TaVCr [Imma] by r2SCAN -> E_form -0.1 eV per atom
monoclinic cesium superoxide (CsO2) [C2/m, monoclinic] by r2SCAN -> E_form -1.0 eV per atom [observed: CsO2 (I4/mmm): formation enthalpy = -286.2 kJ/mol (single crystal, 298 K)]
VMoTaO6 [P42nm] by HSE06 (remark: not the ground state; doubtful: it includes the strain energy of another functional's geometry) -> E_form -2.5 eV per atom
AlGa3PAs2Sb [P1] by r2SCAN -> E_form -0.4 eV per atom
monoclinic RaNp(PO4)2 [C2/c, monoclinic] by r2SCAN -> E_form -3.1 eV per atom
rhombohedral Cu8ZnCoTa6O24 [R-3, rhombohedral] by r2SCAN+U -> E_form -2.1 eV per atom
tetragonal HfZrAg2Ge4 [P4mm, tetragonal] by r2SCAN -> E_form -0.3 eV per atom
monoclinic BaC2O4·2H2O [P21/c, monoclinic] by r2SCAN+rVV10 -> E_form -1.6 eV per atom
monoclinic RbCoVF6 [C2/c, monoclinic] by r2SCAN+U -> E_form -2.9 eV per atom
MgGaAlSe2TeS [P1], P1 order with 50% unlike pairs by PBEsol -> E_form -0.8 eV per atom
monoclinic HfV2Co [Cm, monoclinic] by r2SCAN -> E_form -0.1 eV per atom
monoclinic C8H16CuIN4S2 [C2/c, monoclinic] by r2SCAN+rVV10 -> E_form -0.1 eV per atom
monoclinic Rb2AuI8 [C2/m, monoclinic] by r2SCAN+rVV10 -> E_form -0.6 eV per atom
monoclinic V2Pd8Au [C2/m, monoclinic] by r2SCAN -> E_form -0.2 eV per atom
Sc3CSe [P21/m] by r2SCAN -> E_form -1.0 eV per atom
rhombohedral Rb2BaZn3F12 [R-3m, rhombohedral] by r2SCAN -> E_form -2.7 eV per atom
YFeB2 [Pnma] by r2SCAN -> E_form -0.4 eV per atom
hexagonal Sc2Mn3Fe [P63/mmc, hexagonal] by PBEsol -> E_form -0.2 eV per atom
MnP-type chromium arsenide, treated as non-magnetic by r2SCAN+rVV10 -> E_form -0.1 eV per atom
monoclinic rhenium triiodide (ReI3) [P21/m, monoclinic] by r2SCAN (remark: doubtful: it includes the strain energy of another functional's geometry) -> E_form -0.3 eV per atom [observed: ReI3 (phase not stated): formation enthalpy = -10 kJ/mol (single crystal, 298 K)]
rhombohedral KInS2 [R-3m, rhombohedral] by HSE06 -> E_form -1.0 eV per atom
BaPtSe6 [P-1] by PBEsol -> E_form -0.5 eV per atom
tetragonal MgCdZn2Te4 [I-42m, tetragonal] by r2SCAN+rVV10 (remark: doubtful: it includes the strain energy of another functional's geometry) -> E_form -0.6 eV per atom
full-Heusler Co2TiSi by optB88-vdW -> E_form -0.6 eV per atom [observed: formation enthalpy = -245.6 kJ/mol (powder, 298 K, high-temperature direct synthesis calorimetry)]
monoclinic Bi5Ti2O12 [C2/m, monoclinic] by r2SCAN -> E_form -1.9 eV per atom
orthorhombic BiWSbO6 [Pca21, orthorhombic] by r2SCAN+rVV10 -> E_form -1.9 eV per atom
hexagonal Ce3MnBi5 [P63/mcm, hexagonal] by r2SCAN+rVV10 -> E_form -0.7 eV per atom
tetragonal Co4Cu5 [I4/mmm, tetragonal] by PBEsol -> E_form 0.1 eV per atom
Ba2Au2Sn [C2/c] by r2SCAN -> E_form -0.8 eV per atom
orthorhombic RbCuHfS3 [Cmcm, orthorhombic] by r2SCAN -> E_form -1.5 eV per atom
tetragonal CsMgP [P4/nmm, tetragonal] by r2SCAN+rVV10 -> E_form -0.8 eV per atom
cuprite cuprous oxide by r2SCAN+U+rVV10 -> E_form -0.6 eV per atom [observed: formation enthalpy = -168.6 kJ/mol (cubic)]